Bromine (Br)
Ionization potential: 11.81 eV

Beryllium (Be)
Ionization potential: 9.32 eV

Promethium (Pm)
Ionization potential: 5.58 eV

Indium (In)
Ionization potential: 5.79 eV